Compound; Space group; System; Method; Remark; Result; experiment
BiSbTe₃; #160; substitutional Sn on the Sb site, in the growth that favours it most; r²SCAN+rVV10 with HSE06 band edges; -; formation energy with the Fermi level at midgap -0.08 eV; -
As₂BaIrRh; #119; -; DFT (r2SCAN); -; "barium 5d density of states at the Fermi energy per eV per barium atom 0.70; rhodium 4d density of states at the Fermi energy per eV per rhodium atom 0.44; iridium 5d density of states at the Fermi energy per eV per iridium atom 0.46; arsenic 4s density of states at the Fermi energy per eV per arsenic atom 0.038; arsenic 4p density of states at the Fermi energy per eV per arsenic atom 0.34"; -
LiCuO; I4/mmm; at 300 K; DFT (r2SCAN); -; "κL,a 8.3 W m-1 K-1; lattice thermal conductivity κl in the b direction 8.3 W m-1 K-1; lattice part of the thermal conductivity along c 6.7 W m-1 K-1"; -
C₂DyO₆Rb; #15; -; DFT (r2SCAN); -; "hole eff. mass (15° from [101]) 2.2 m0; hole effective mass along the b axis 3.7 m0; hole eff. mass (2° from [101̄]) 16 m0"; -
NH4ScF4; Pnma; -; r²SCAN+rVV10; -; "hole mass parallel to the c-axis 5.3 m0; hole effective mass along the b axis 38 m0; effective hole mass parallel to a 43 m0"; -
Ge₂Ir₃La; #191; -; DFT (r2SCAN); -; "average La Bader charge 1.71 e; average Ir Bader charge -0.83 e; average Ge Bader charge 0.39 e"; -
Ag5VS4Br2; Amm2; -; DFT (r2SCAN); -; "unsigned quadrupole coupling constant (QCC) of Br 101 MHz; highest nuclear quadrupole resonance frequency of bromine 53.4 MHz"; -
AgBr₈Tl₂U; #10; -; hybrid DFT (HSE06); -; highest U on-site moment magnitude within atom-centered spheres 1.18 Bohr magnetons; -
Ba3Bi2RuO9; P-3c1; -; hybrid DFT (HSE06); -; calculated band gap 0.00 eV; -
CuGe₂RhY; #119; -; DFT (r2SCAN); -; "Vzz at the Y nucleus -0.66 ×10²¹ V/m²; yttrium electric field gradient (EFG) asymmetry parameter 0.00; Vzz at the Rh nucleus -1.88 ×10²¹ V/m²; rhodium electric field gradient (EFG) asymmetry parameter 0.00; Vzz at the Cu nucleus 1.91 ×10²¹ V/m²; copper electric field gradient (EFG) asymmetry parameter 0.00"; -
Ca₂K₃Se₆U; #12; -; r²SCAN+rVV10; -; "average Bader volume per K atom 21.5 Å^3; average Bader volume per Ca atom 14.0 Å^3; average Bader volume per U atom 19.8 Å^3; average Bader volume per Se atom 39.5 Å^3"; -
As₄Nb₂Sr₃; #14; -; DFT (r2SCAN); -; E_form -1.05 eV per atom; -
ZrTi4; I4/m; (001) surface, 8.3 Å film; MS-B86bl; -; WF 3.78 eV; -
GaPt₆Zn₅; #71; -; DFT (r2SCAN); -; DOS at the Fermi level 0.18 per eV per atom; -
scheelite SrWO4; I41/a; -; hybrid DFT (HSE06); -; E_form -2.69 eV per atom; formation enthalpy = -1639 kJ/mol (298 K, Barin's thermochemical tables)
MoO₆Sr₃; #12; at 20 GPa; CAM-B3LYP; -; "calculated minimum direct band gap 7.330 eV; median photon energy of the optical transitions 13.43 eV"; -
OZn; #186; n-type conduction; r²SCAN + SOC; -; "peak τ-scaled power factor σS²/τ at 300 K 1.7 ×10¹⁰ W/(m K² s); peak τ-scaled power factor σS²/τ at 600 K 4.8 ×10¹⁰ W/(m K² s); peak τ-scaled power factor σS²/τ at 900 K 8.6 ×10¹⁰ W/(m K² s)"; -
Au₁₄MgMn; #123; neutral antisite Mg on the Au sublattice (site 2 of 5), 32-atom cell; PBEsol+DMFT; -; "maximum PM-phase persistent d-shell moment 3.919 Bohr magnetons; largest instantaneous d-shell magnetic moment 3.992 Bohr magnetons"; -
KHgI₃·H₂O; #33; -; r²SCAN+rVV10; -; "1s-projected electron count per H site in the occupied bands 0.4; band center ε_1s − E_VBM of occupied H states -7.77 eV; 5p-projected electron count per I site in the occupied bands 5.5; band center ε_5p − E_VBM of occupied I states -1.27 eV"; -
CoCu8; I4/mmm; -; DFT (r2SCAN); -; "crystal density 9.118 g/cm3; mean NN distance 2.529 Å; lattice parameter a 7.590 Å; lattice parameter c 3.587 Å; avg. NN distance at the Co site (12 neighbors) 2.532 Å"; -
SeTeZr; #186; -; rVV10; -; density of states within about 0.2 eV of the Fermi energy 0.260 states/eV per atom; -
Y₂GeO₅(101̄) grown on Ca₂GeO₄(101); -; -; r²SCAN+rVV10 with HSE06 band edges; -; "VBM of the film relative to the substrate 0.442 eV; CBM of the film relative to the substrate 0.851 eV"; -
CaZnSi; P63/mmc; -; r²SCAN+SOC; -; density of states within about 0.4 eV of the Fermi energy 0.239 states/eV per atom; -
CaIrO3-type MgO₃Si; -; -; PBEsol+D3(BJ); doubtful: it includes the strain energy of another functional's geometry; E_form -2.86 eV per atom; MgO3Si (I): formation enthalpy = -1548.9 kJ/mol (298.15 K, HF solution calorimetry)